monoclinic ScInSi2O7 (C2) by PBE → hole effective mass (harmonic mean over directions) 2.427 m_0
monoclinic AsHF6 (Cm) by r2SCAN+D4 → average volume per atom 12.2 Å³/atom
orthorhombic YOs2B2 (Fddd) by r2SCAN → crystal density 11.21 g/cc, atomisation energy per atom 7.05 eV per atom, density of states at the Fermi level 0.304 per eV per atom
trigonal B2NP (P3m1) by r2SCAN → electron band mass 0.40 m_0
LiAsCl6 (R-3) by PET-MAD-S 1.6+D3(BJ) (machine-learned potential) → E_f -0.97 eV per atom
rhombohedral AuSn2P (R-3m) by r2SCAN+rVV10 → net magnetic moment μ 0.00 μB/atom
tetragonal RbKPt (P4/nmm) by r2SCAN+rVV10 → crystal density 5.27 g/cc, atomisation energy per atom 2.59 eV per atom
rhombohedral ZrSn3S8 (R-3m) by PET-OMat-S (machine-learned potential) → incompressibility 36 GPa
In6TeO12 (R-3) by HSE06 → calculated band gap E_g 2.98 eV
rhombohedral Li8PbO6 (R-3) by LDA (remark: doubtful) → hole effective mass (harmonic mean over directions) 1.473 m_0
trigonal RuAgPt2 (P3m1) by vdW-DF2 → E_f 0.14 eV per atom
monoclinic La2CrOI6 (P21/m) by r2SCAN+U → E_f -1.72 eV per atom
ScPt2Al (Fm-3m), compare: mixture by LDA against the same mixture → E(compound) − E(competing-phase mixture) in DFT-LDA 64 meV/atom
monoclinic ZrPtSe3Te (Cm), ultrathin sheet, 1 layer thick by PBE+D3(BJ) → calculated band gap E_g 0.00 eV
Ca4Se3O (Pm-3m) by LDA (remark: doubtful: the cell and its end members may not have kept one structure) → mixing energy relative to CaO and CaSe in the Fm-3m structure 275.6 meV/atom
BaZr(BO3)2 (R-3) by r2SCAN, at 300 K with vibrations → equilibrium volume at room temperature (r2SCAN + phonons) 13.26 Å³/atom; vs observed: BaZr(BO3)2 (R3c): volume = 13.07 Å³/atom (diffraction)